germanium disulphide in P42/nmc, -3% equibiaxial strain in (001) by PBE+D3(BJ) => static dielectric constant 9.2
FeTiS in F-43m by hybrid DFT (HSE06) => static dielectric constant 32.0
CuAgI2 in P-4m2 by DFT (PBEsol) (remark: doubtful) => static dielectric constant 7.7
BeGe2F6 in C2 by r2SCAN+rVV10 => static dielectric constant 10.2
rubidium azide in C2/m by DFT (r2SCAN) => static dielectric constant 5.7
ZrSiC2 in P63mc by DFT (PBE) (remark: doubtful) => static dielectric constant 23.3
hafnium germanate in C2/m by DFT (PBEsol) => static dielectric constant 14.8
cotunnite-type barium diiodide by r2SCAN+rVV10 => static dielectric constant 10.4
La5Sc3O12 in P-1 by DFT (r2SCAN) => static dielectric constant 44.7
WPo3O9 in R-3 by r2SCAN+rVV10 => static dielectric constant 62.2
Ruddlesden–Popper Nd2Ti2O5S2 by hybrid DFT (HSE06) => static dielectric constant 87.6
defect chalcopyrite CdGa2S4 in I-4 by r2SCAN+rVV10 => static dielectric constant 8.7; vs experiment: static permittivity 9.6 (along c, 300 K)
Na2Sr2TeS4 in C2/m by DFT (r2SCAN) => static dielectric constant 21.0
AcBiSb2O8 in C2 by DFT (r2SCAN) => static dielectric constant 17.4
sodium bismuth double tungstate in I-4 by r2SCAN+rVV10 => static dielectric constant 25.1; vs experiment: Na0.5Bi0.5WO4 (tetragonal scheelite, I41/a): static permittivity 25.7 (ceramic, TE01delta dielectric resonator)
zirconium(IV) silicate in F-43m by DFT-LDA => static dielectric constant 4.1; vs experiment: ZrSiO4 (zircon, I41/amd): static permittivity 12 (ceramic, approximate value)
Pb2HfTiO6 in Pmm2, -1.6% equibiaxial strain in (001) by DFT (PBE) => static dielectric constant 88.5
dilithium tetrafluoroberyllate in Pnma by r2SCAN+rVV10 => static dielectric constant 5.8
tantalum dioxide bromide in Cmcm by r2SCAN+D4 => static dielectric constant 49.1
rhombohedral PbZrO3 in R3m by DFT (r2SCAN) => static dielectric constant 41.5; vs experiment: PbZrO3 (Pbam): static permittivity 200
Sr2H3I in P-3m1, +1% uniaxial strain along [1-100] by DFT (PBE) => static dielectric constant 12.9
NaAlSiS4 in I-4 by DFT (r2SCAN) => static dielectric constant 6.0
AgI in P-6m2 by r2SCAN+rVV10 => static dielectric constant 15.7; vs experiment: AgI (phase not stated): static permittivity 7 (low temperature)
KNa2AuO2 in I4mm by DFT (PBEsol) => static dielectric constant 8.4
Na2WO4 in C2/c by DFT (r2SCAN) => static dielectric constant 9.0; vs experiment: Na2WO4 (Fd-3m): static permittivity 5.7 (ceramic, microwave frequency, cold sintered, optimized sintering and heat treatment)
rock-salt NaF in Fm-3m by r2SCAN+rVV10 => static dielectric constant 4.5; vs experiment: static permittivity 5.05 (tabulated)
sphalerite-type cadmium(II) selenide, in the unit cell of CdS by DFT (PBE) (remark: doubtful) => static dielectric constant 10.2; vs experiment: unstrained CdSe (hexagonal, P63mc): static permittivity 10
silicon(IV) oxide in P3121, +3.6% biaxial strain parallel to (0001), zero out-of-plane strain by DFT (PBEsol) => static dielectric constant 4.6; vs experiment: unstrained SiO2 (hexagonal, P3121): static permittivity 4.5 (at 1 MHz)
yttrium oxyselenide in P-3m1, +1% [0001] uniaxial strain by DFT (PBE) => static dielectric constant 15.3
lutetium orthoaluminate in Pnma by r2SCAN+rVV10 => static dielectric constant 15.2; vs experiment: LuAlO3 (orthorhombic, Pnma): static permittivity 12 (film, accumulation capacitance)
KLi2AlF6 in Imm2 by r2SCAN+rVV10 => static dielectric constant 5.5
RbGaO2 in Pbca by DFT (r2SCAN) => static dielectric constant 8.6